MnVAlB$_2$ in C2/m, No. 12
functional: WC
calculated VBM–CBM gap: 0.00 eV

BiMgF$_7$ in Imma, No. 74
functional: r²SCAN
calculated VBM–CBM gap: 2.80 eV

UMnSiN in P4/nmm, No. 129
functional: r2SCAN+rVV10
calculated VBM–CBM gap: 0.00 eV

ZrSi2O6 in C2
functional: HSE03
calculated VBM–CBM gap: 6.52 eV

ZnC$_8$N$_6$ in Pmna, No. 53
functional: r2SCAN+rVV10
calculated VBM–CBM gap: 3.34 eV

Ca$_2$ZrSnO$_6$ in Fm-3m, No. 225
functional: PBE
calculated VBM–CBM gap: 3.47 eV

ScGaAl$_2$N$_4$ in P-42m, No. 111
functional: r²SCAN
calculated VBM–CBM gap: 3.59 eV

AuCu3-type YIn3 in Pm-3m, at 4 GPa
functional: PW91
calculated VBM–CBM gap: 0.00 eV
expt.: YIn3 (Pm-3m) at ambient pressure: band gap 0 eV (a metal, no gap)

Ca$_3$Rh$_8$B$_6$ in Fmmm, No. 69
functional: PBE
calculated VBM–CBM gap: 0.00 eV
expt.: band gap 0 eV (a metal, no gap)

KTl in R3m, No. 160
functional: r²SCAN
calculated VBM–CBM gap: 0.00 eV

Fr$_3$Ra$_2$SbBr$_4$ in R-3m, No. 166
functional: HSE06
calculated VBM–CBM gap: 1.89 eV

B2NP in P-4m2, +4.5% uniaxial strain along [001], other dimensions held
functional: B3LYP
calculated VBM–CBM gap: 2.40 eV

Lu3InO6 in P21/c
functional: HSE06
calculated VBM–CBM gap: 5.17 eV

Na$_2$MgC$_4$ in I-42d, No. 122
functional: DD-r2SCANH
calculated VBM–CBM gap: 7.43 eV

SrAlO(BO$_3$) in P-6, No. 174
functional: HSE06
calculated VBM–CBM gap: 5.84 eV

PtF2 in P42/mnm
functional: HSE06
calculated VBM–CBM gap: 3.62 eV

hexagonal close-packed lutetium, at p = 0.5 GPa
functional: PBEsol
calculated VBM–CBM gap: 0.00 eV
expt.: Lu (P63/mmc) at ambient pressure: band gap 0 eV (a metal, no gap)

zinc silicon nitride in R3m, No. 160, (0001) in-plane biaxial strain of -4.5%
functional: HSE06@PBE
calculated VBM–CBM gap: 2.09 eV

ScTiFe$_4$ in P-3m1, No. 164
functional: PBE
calculated VBM–CBM gap: 0.00 eV

CsInO2 in I-42d
functional: DD-r2SCANH with spin-orbit coupling
calculated VBM–CBM gap: 4.68 eV

Cs$_5$RbCl$_6$(10-10) slab in P-3m1, No. 164, d$_{slab}$ = 12.6 Å
functional: HSE06@PBE
calculated VBM–CBM gap: 4.47 eV

SmRh$_2$ in P6/mmm, No. 191
functional: PBE
remark: 4f levels left out
calculated VBM–CBM gap: 0.00 eV

LiSbF6 in R-3
functional: HSE06
calculated VBM–CBM gap: 7.76 eV

cubic boron phosphide, (001) in-plane biaxial strain of -1.2%
functional: PBE0
calculated VBM–CBM gap: 2.51 eV
expt.: unstrained BP (F-43m): band gap 2.0 eV (298 K)